Simulation summary

PBEsol gives cubic SnPd2Sc [Fm-3m, cubic] (in the YPd2Sn lattice) a theoretical E_gap of 0.00 eV. Experimentally, unstrained SnPd2Sc (BiF3 type, Fm-3m) has a band gap of 0 eV (a metal, no gap).
PBEsol gives Cs3Br2Cl [P-3m1] an E_form of -1.92 eV per atom.
r2SCAN linear response, mean field predicts that Cu3Au-type Ni3Mn (transition: Curie) has a linear-response mean-field estimate of the Curie point of 1801 K.
r2SCAN gives trigonal ThPO [P-3m1, trigonal] an E_form of -2.39 eV per atom.
r2SCAN predicts that monoclinic Li3Cl2Br [C2/m, monoclinic] has a theoretical largest gap near E_F of 6.443 eV and a theoretical HOMO-LUMO energy gap ΔE_HL of 6.443 eV.
r2SCAN+rVV10 gives orthorhombic CuAgK2O4 [Amm2, orthorhombic] a shear modulus of 18 GPa and a tensile modulus of 46 GPa.
r2SCAN+rVV10 gives hexagonal Ag3Li2KS3 [P63/mcm, hexagonal] a magnetic moment of 0.00 Bohr magnetons per atom.
GW (G0W0 from PBE) predicts that 2H-Si (pressure: 8 GPa) has a theoretical minimum direct energy gap of 1.842 eV. Measurements on Si (phase not stated) at ambient pressure find a smallest direct gap of 3.4 eV (4 K).
r2SCAN predicts that epsilon-VO5P [Cc, monoclinic] has a mass density of 3.29 g/cm³, a decomposition energy (negative if stable) of -74 meV/atom and a cohesive energy per atom of 5.61 eV per atom.
PBEsol predicts that rhombohedral NaNGeO [R3m, rhombohedral] has a m_e* of 0.29 m_e.
VASP (PBEsol) gives 4H-SiC:Be ([Be] = 10^19.5 cm⁻³, growth temperature 1925 °C, anion share 1) an acceptor depth of 0.293 eV and a solute supersaturation Δμ of 0.264 eV.
r2SCAN+U predicts that orthorhombic Ni2Cs3F7 [Cmmm, orthorhombic] has an E_form of -2.60 eV per atom.
r2SCAN+D4 gives monoclinic MoO2(OH)2·H2O [C2, monoclinic] a cell volume per atom of 10.5 Å³/atom.
PBE gives orthorhombic Bi3La2Ba4 [Fmmm, orthorhombic] a theoretical E_gap of 0.00 eV.
PBE predicts that HfZrCu2Si4 [P4mm] (remark: doubtful) has an electronic density of states near the Fermi level (within about 0.4 eV) of 0.348 states/eV per atom.
PET-OMAD-S (machine-learned potential) gives tetragonal AlBN2 [P-4m2, tetragonal] (remark: doubtful: the cell and its end members may not have kept one structure) a ΔE_mix vs. F-43m BN and F-43m AlN of 337.0 meV/atom.
GFN1-xTB (tight binding) predicts that tetragonal B2NAs [P-4m2, tetragonal] has a cell volume per atom of 9.6 Å³/atom.
r2SCAN+rVV10 predicts that cubic GaScRb2Cl6 [Fm-3m, cubic] has a mass density of 2.81 g/cm³, a decomposition energy (negative if stable) of 84 meV/atom and a cohesive energy per atom of 3.78 eV per atom.
PBEsol predicts that hexagonal Li3As [P63/mmc, hexagonal] (under uniaxial strain of +1% in the [0001] direction) (remark: without LO-TO splitting) has a highest optical phonon frequency at Γ of 453 cm⁻¹.
PET-OMAD-S (machine-learned potential) gives cubic CaCsH3 [Pm-3m, cubic] a compression modulus of 24 GPa.
r2SCAN predicts that cubic Ir3Nb [Pm-3m, cubic] has a cell volume per atom of 15.0 Å³/atom. Experiment gives it a volume of 14.75 Å³/atom (diffraction).
PBE predicts that tetragonal InScN2 [P4/mmm, tetragonal] (applied [001]–[110] shear of +1.8%) has a theoretical E_gap of 0.44 eV.
PBEsol predicts that zinc-blende AlAs (under uniaxial strain of -1% in the [111] direction) has a m_e* of 0.32 m_e. Experimentally, unstrained AlAs (F-43m) has an electron mass of 0.71 m_e (low temperature).
PBEsol predicts that AlBNAs [R3m] (+2.4% biaxial strain in the (10-10) plane) has a lowest optical phonon frequency at Γ (imaginary shown as negative) of 154.3 cm⁻¹.